First-principles data

r2SCAN+D4 predicts that zinc-blende CdTe in F-43m (at 4 GPa) has a volume per atom of 32 A^3/atom. When CdTe (F-43m) at ambient pressure is measured, the volume is 34.01 Å³/atom (diffraction).
optB86b-vdW gives PbGe2Br3Cl3 in P3 a ρ of 4.55 g/cm3.
DFT (PBE) predicts that Sn substituting for Al (next to 1 As and 3 P) in Ga3Al3P2As4 in P3m1 (1 in 9) has a computed energy of the lowest unoccupied state relative to the highest occupied state of 0.000 eV.
DFT (r2SCAN) predicts that Li2RhSb in F-43m has a computed band gap E_g of 0.0 eV.
an optimally tuned hybrid (PBE-based, with a spin-orbit correction) predicts that NaCaAs in F-43m has an excess of the minimum direct energy gap over E_g as predicted by the optimally tuned hybrid of 0.02 eV.
DFT (r2SCAN) predicts that Mg2Ni3P in R-3m has a ρ of 5.61 g/cm3, a decomposition energy ΔE_d (compound minus competing phases) of -44 meV/atom, an E_coh of 3.94 eV atom⁻¹ and a total DOS at the Fermi energy of 0.53 per eV per atom.
hybrid DFT (HSE06) gives CaBi2SnI4 in P-3m1 a computed minimum direct energy gap of 0.68 eV.
DFT (r2SCAN) gives Pa4UOs3 in Im-3m a maximum atomic magnetic moment μ_max of 1.05 μB, a volume magnetization μ_0M of 0.10 T, an unsigned degree of spin polarisation at E_F of 14 % and an energy of the lowest non-ferromagnetic order relative to the ferromagnetic state of 31 meV per magnetic atom.
r2SCAN, from the optical spectrum predicts that Pd2Sb in I4/mmm has an intraband plasma frequency of 5.36 eV.
DFT (PBEsol) predicts that ordered Ga0.5Al0.5As in R-3m (remark: without LO-TO splitting) has a top zone-centre optical mode of 234 cm⁻¹.
DFT (r2SCAN) predicts that calcium carbonate in P2_1/c has an E_f of -2.4 eV atom⁻¹. Experiment gives CaCO3 (R-3c) a formation enthalpy of -1207.6 kJ/mol, or -2.5032 eV/atom (298 K).
DFT (r2SCAN) gives strontium subnitride in R-3m a ρ of 3.52 g/cm3, a decomposition energy ΔE_d (compound minus competing phases) of -95 meV/atom, an E_coh of 3.48 eV atom⁻¹ and a total DOS at the Fermi energy of 0.29 per eV per atom. When Sr2N (R-3m) is measured, the density is 3.547 g/cm³ (X-ray).